{"compound": "Zr₂BN", "space_group": "Cmcm", "method": "r²SCAN+rVV10, quasi-harmonic to first order, at constant pressure", "heat capacity at constant pressure at 300 K by r2SCAN [J/(mol K)]": 78.0}
{"compound": "LaMg₂", "space_group": "P6₃/mmc", "method": "PBEsol with the coupling to phonons", "Sommerfeld coefficient γ [mJ/(mol K²)]": 18.88, "measured": "LaMg2 (Fd-3m): Sommerfeld coefficient 12.69 mJ/(mol K²)"}
{"compound": "wurtzite BAs", "space_group": "P6₃mc", "method": "PBEsol", "lowest optical phonon at the zone centre (negative if imaginary) [cm⁻¹]": 130.3, "mean linear thermal expansion coefficient at 300 K [10⁻⁶/K]": 3.895, "thermal expansion coefficient across the c axis at 300 K [10⁻⁶/K]": 3.793, "thermal expansion coefficient along the c axis at 300 K [10⁻⁶/K]": 4.098, "mean Grüneisen parameter at 300 K": 0.791, "heat capacity at constant pressure at 300 K [J/(mol K)]": 34.40, "measured": "BAs (F-43m): Grüneisen parameter 0.84 (300 K, from expansion and specific heat); BAs (zinc blende, F-43m): linear thermal expansion coefficient 3.85 10⁻⁶/K (298 K, temperature-dependent X-ray diffraction); BAs (zincblende, F-43m): linear thermal expansion coefficient 3.6 10⁻⁶/K, heat capacity 34 J/(mol K) (300 K)"}
{"compound": "Ag", "space_group": "Fm-3m", "method": "PET-OMAD-S (machine-learned potential)", "mean linear thermal expansion coefficient at 300 K [10⁻⁶/K]": 17.01, "mean Grüneisen parameter at 300 K": 2.367, "heat capacity at constant pressure at 300 K [J/(mol K)]": 25.12, "entropy at 298.15 K [J/(mol K)]": 40.64, "measured": "linear thermal expansion coefficient 19 10⁻⁶/K (>99% pure), Grüneisen parameter 2.4 (close-packed), heat capacity 25.3 J/(mol K) (fcc, 293 K), standard entropy 42.712 J/(mol K) (298 K)"}
{"compound": "MgHfZr", "space_group": "P4/nmm", "method": "r²SCAN, quasi-harmonic to first order, at constant pressure, with the electrons' part, if any", "heat capacity at constant pressure at 300 K by r2SCAN [J/(mol K)]": 74.4}
{"compound": "YRhB₄", "space_group": "Cmmm", "method": "PBEsol, quasi-harmonic to first order, at constant pressure, with the electrons' part, if any", "heat capacity at constant pressure at 300 K by PBEsol [J/(mol K)]": 103.2}
{"compound": "ThTiO₄", "space_group": "I4₁/amd", "method": "PBEsol, quasi-harmonic to first order, at constant pressure", "heat capacity at constant pressure at 300 K by PBEsol [J/(mol K)]": 117.0}
{"compound": "BaSb2", "space_group": "P21/m", "method": "r²SCAN+rVV10, harmonic", "ratio of the lowest phonon gap's upper edge to its lower (1 if there is no gap) by r2SCAN": 1.1, "zero-point energy by r2SCAN [meV per atom]": 17.3, "vibrational entropy at 298 K by r2SCAN [J/(mol K)]": 143.7}
{"compound": "Ba₂Pd", "space_group": "R-3m", "method": "a learned potential, harmonic, at constant volume, on a structure that the potential relaxed and DFT didn't", "harmonic heat capacity at 298 K by a learned potential [J/(mol K)]": 74.1}
{"compound": "Lu2InH2", "space_group": "I4/mmm", "system": "element: In", "method": "r²SCAN, harmonic, at constant volume", "harmonic heat capacity at 298 K by r2SCAN [J/(mol K)]": 81.0}
{"compound": "LiLaTe2", "space_group": "R-3m", "system": "temperature: 300", "method": "PET-OMat, anharmonic (SCPH), at 300 K (on a structure that the potential relaxed and DFT didn't)", "volume at 300 K by SCPH in a learned potential [Å³ per atom]": 32.62, "vibrational entropy at 300 K by SCPH in a learned potential [J/(mol K)]": 178.8}
{"compound": "Ti2CF2", "space_group": "P-3m1", "method": "r²SCAN+rVV10, harmonic", "ratio of the lowest phonon gap's upper edge to its lower (1 if there is no gap) by r2SCAN": 1.11, "zero-point energy by r2SCAN [meV per atom]": 67.4, "vibrational entropy at 298 K by r2SCAN [J/(mol K)]": 86.0}
{"compound": "PI3", "space_group": "P213", "method": "r²SCAN+rVV10, harmonic, at constant volume", "harmonic heat capacity at 298 K by r2SCAN [J/(mol K)]": 95.2}
{"compound": "Y₂Ru₃Si₅", "space_group": "Ibam", "method": "PBEsol, quasi-harmonic to first order, at constant pressure, with the electrons' part, if any", "heat capacity at constant pressure at 300 K by PBEsol [J/(mol K)]": 225}
{"compound": "Ta₃ReTc₂", "space_group": "P-3m1", "method": "PBEsol, harmonic, at constant volume", "harmonic heat capacity at 298 K by PBEsol [J/(mol K)]": 140.4}
{"compound": "Mg₃CdTe₄", "space_group": "Cm", "method": "PET-OMAD-S (machine-learned potential)", "mean linear thermal expansion coefficient at 300 K [10⁻⁶/K]": 3.068, "mean Grüneisen parameter at 300 K": 0.287, "heat capacity at constant pressure at 300 K [J/(mol K)]": 189.84, "entropy at 298.15 K [J/(mol K)]": 332.96}